According to LDA (VWN), TaRu3 (space group P63/mmc) has a N(E) within ~0.2 eV of EF of 1.224 states/eV per atom. According to HSE06+D3(BJ), Hf2SSe2Te (space group P3m1) has a N(E) within ~0.2 eV of EF of 0.140 states/eV per atom. At the DFT-HSE06 level, Y6NiGe2 (space group P-62m) (biaxially strained by +2% in the (10-10) plane, cell otherwise fixed) shows a N(E) within ~0.2 eV of EF of 1.004 states/eV per atom. According to DFT-HSE06, Sr2AgCd (space group Amm2) has a N(E) within ~0.2 eV of EF of 0.631 states/eV per atom, an average Fermi velocity of 5.137 10⁵ m/s, a Hill shear modulus of 9.57 GPa, a Young's modulus (Voigt–Reuss–Hill average) of 25.35 GPa, a Hill-averaged Poisson ratio of 0.325 and a polycrystalline longitudinal sound velocity of 2.797 km/s. At the DFT-r2SCAN level, the Sc4Pd2AgIn(10-10) surface (space group R-3m) (5.5 Å thick) shows a N(E) within ~0.2 eV of EF of 0.757 states/eV per atom. At the DFT-PBEsol level, BaHgBi (space group P63/mmc) shows a N(E) within ~0.2 eV of EF of 0.484 states/eV per atom, a Hill shear modulus of 10.44 GPa, a Young's modulus (Voigt–Reuss–Hill average) of 28.21 GPa, an elastic stiffness coefficient c11 of 60.23 GPa, an elastic stiffness coefficient c12 of 51.30 GPa and an elastic stiffness coefficient c13 of 17.55 GPa. According to optB86b-vdW, AgZn2Ga (space group R3m) has a N(E) within ~0.2 eV of EF of 0.280 states/eV per atom and an average Fermi velocity of 9.956 10⁵ m/s. At the SCAN+rVV10 level, Pt6AuAs (space group Fm-3m) shows a N(E) within ~0.2 eV of EF of 0.873 states/eV per atom. According to rVV10, Sn2SSeTe2 (space group P3m1) (biaxial ε∥ = +2%, (0001) plane) (remark: doubtful: it relaxed to a cell whose proportions differ from the given one's by over 8%) has a N(E) within ~0.2 eV of EF of 0.437 states/eV per atom, a strain energy of 3.915 meV per atom and a direction-averaged in-plane stress σip (positive for tension) of 1.105 GPa. At the MS-B86bl level, AuZn4 (space group I4/mmm) shows a N(E) within ~0.2 eV of EF of 0.237 states/eV per atom. At the DFT-r2SCAN level, WIr (space group Cmmm) shows a N(E) within ~0.2 eV of EF of 0.689 states/eV per atom and an average Fermi velocity of 4.198 10⁵ m/s. At the WC level, BaTlSe6I (space group P-6m2) (remark: doubtful) shows a N(E) within ~0.2 eV of EF of 0.286 states/eV per atom. According to optB88-vdW, ZrCoNiZn (space group F-43m) (+1% uniaxial strain along [111]) has a N(E) within ~0.2 eV of EF of 0.858 states/eV per atom, an average Fermi velocity of 3.064 10⁵ m/s, a strain energy of 0.584 meV per atom and a σ (uniaxial, tension positive) of 1.520 GPa. At the r2SCAN+rVV10 level, CGeSi4 (space group Cm) shows a N(E) within ~0.2 eV of EF of 0.050 states/eV per atom. According to rMS-RPBEl, SmAgPb (space group P63mc) (remark: doubtful) has a N(E) within ~0.2 eV of EF of 2.743 states/eV per atom. According to DFT-HSE06, Nb2InC (space group R-3m) has a N(E) within ~0.2 eV of EF of 0.367 states/eV per atom and an average Fermi velocity of 5.482 10⁵ m/s. At the HSEsol level, La2PtCuAl4 (space group Amm2) shows a N(E) within ~0.2 eV of EF of 0.266 states/eV per atom. At the DFT-HSE06 level, DyTlSe2 (space group R-3m) (remark: doubtful: the run may have ended in a false, metastable or unconverged electronic or spin state) shows a N(E) within ~0.2 eV of EF of 0.773 states/eV per atom, an electron spin polarization in an energy window around EF of -93.62 % and a largest atomic spin magnetic moment of 4.843 μ_B. According to DFT-r2SCAN, cubic BaFeO3 (space group Pm-3m) has a N(E) within ~0.2 eV of EF of 0.120 states/eV per atom, an electron spin polarization in an energy window around EF of 80.97 % and a largest atomic spin magnetic moment of 3.404 μ_B. According to vdW-DF3-opt1, WPdPt (space group Cmcm) has a N(E) within ~0.2 eV of EF of 0.637 states/eV per atom. According to r2SCAN+D3(BJ), TaZr2S6 (space group P-3m1) has a N(E) within ~0.2 eV of EF of 0.305 states/eV per atom. According to TPSS, rutile TaO2 (space group P42/mnm) (biaxial ε∥ = -3.6%, (110) plane) has a N(E) within ~0.2 eV of EF of 0.327 states/eV per atom. At the DFT-r2SCAN level, the Sc3FeIn3Ge2(10-10) surface (space group P-62m) (12.2 Å thick) shows a N(E) within ~0.2 eV of EF of 0.545 states/eV per atom. At the DFT-PBEsol level, LaSmRh4Si4 (space group Cmmm) (-0.5% biaxial strain in the (010) plane) shows a N(E) within ~0.2 eV of EF of 1.255 states/eV per atom, an electron spin polarization in an energy window around EF of 65.54 % and a direction-averaged in-plane stress σip (positive for tension) of -1.435 GPa. Experiment gives MnTe2 (Pa-3) an ordered moment of 4.28 μB (for Mn, at 4 K). According to BEEF-vdW, MnTe2 (space group P-3m1) has a N(E) within ~0.2 eV of EF of 0.442 states/eV per atom, an average Fermi velocity of 5.318 10⁵ m/s, an electron spin polarization in an energy window around EF of 63.02 % and a largest atomic spin magnetic moment of 3.396 μ_B. At the DFT-HSE06 level, L12 TiPt3 (space group Pm-3m) shows a N(E) within ~0.2 eV of EF of 0.199 states/eV per atom and an average Fermi velocity of 3.803 10⁵ m/s. At the r2SCAN+SOC level, ZrZnAg (space group I4mm) shows a N(E) within ~0.2 eV of EF of 0.847 states/eV per atom and an average Fermi velocity of 4.364 10⁵ m/s. At the MS-PBEl level, the SrInSn4(010) surface (space group Immm) (14.0 Å thick) shows a N(E) within ~0.2 eV of EF of 0.444 states/eV per atom. According to DFT-PBEsol, Cu2HgGeS2Te2 (space group Fmm2) (biaxial ε∥ = -1.6%, (010) plane) has a N(E) within ~0.2 eV of EF of 0.094 states/eV per atom, a strain energy of 4.232 meV per atom and a direction-averaged in-plane stress σip (positive for tension) of -1.837 GPa. At the HSE03 level, the Ta3Nb3Pt2(10-10) surface (space group R32) (8.4 Å thick) shows a N(E) within ~0.2 eV of EF of 0.831 states/eV per atom. According to DFT-HSE06, PbNbO3 (space group Pm-3m) has a N(E) within ~0.2 eV of EF of 0.306 states/eV per atom. At the PBEsol+SOC level, NiAlH6 (space group R-3) shows a N(E) within ~0.2 eV of EF of 0.138 states/eV per atom.